formula  symmetry  case  method  formation energy per atom [eV atom⁻¹]  experiment
ScFe2B2  I4/mmm  -  PBE  -0.54  -
Ta5PdSi2  I4/mcm  -  r2SCAN  -0.45  -
Ba2Zn2As2O  C2/m  -  r2SCAN  -1.41  -
Ta3C2N  R32  -  LAK  -0.57  -
BiCdO2Br  Cmcm  -  r2SCAN+D4  -1.26  -
AlTeBr  P63mc  -  r2SCAN+rVV10  -0.86  -
BaAl2Se4  P4/nbm  -  r2SCAN+rVV10  -1.52  -
In3P2As  P3m1  P3m1 site ordering, fraction of unlike pairs = 33%  LDA  -0.20  -
Hf2Ta4B13  Cmmm  NM calculation  r2SCAN  -0.71  -
Cs2Pt  P42/mnm  -  PBE  0.02  -
Rb3VO(CO3)(O2)2  Cm  -  r2SCAN  -1.80  -
Ba(OH)2·H2O  Cm  -  r2SCAN+rVV10  -1.63  Ba(OH)2(H2O) (phase not stated): formation enthalpy = -299 kcal/mol (298 K)
FeOBr  Pca21  -  r2SCAN+rVV10  -1.20  -
ThGeS  I4/mmm  -  r2SCAN  -1.59  -
RbSrAu2Sb2  P-6m2  -  r2SCAN+rVV10  -0.72  -
DyCrO4 zircon  -  -  PBE  -2.64  -
RhAl  P63/mmc  -  PBEsol  -0.73  RhAl (Pm-3m): formation enthalpy = -212.7 kJ/mol (powder, direct synthesis calorimetry)
MgZrGe  Pnma  -  r2SCAN  -0.56  -
RhPtB  Fdd2  -  r2SCAN  -0.34  -
rock-salt BaS  Fm-3m  -  PBE+D3(BJ)  -2.25  formation enthalpy = -460 kJ/mol (298 K, tabulated standard enthalpy)
Na3AuTe2  R-3c  -  r2SCAN+rVV10  -0.85  -
InBr3  P63/mmc  -  HSE06+D3  -0.78  InBr3 (C2/m): formation enthalpy = -428.8 kJ/mol (at 298 K)
NaZnBi  P63/mmc  -  r2SCAN  -0.26  -
sphalerite ZnTe  -  -  HSEsol  -0.58  formation enthalpy = -30 kcal/mol (298 K)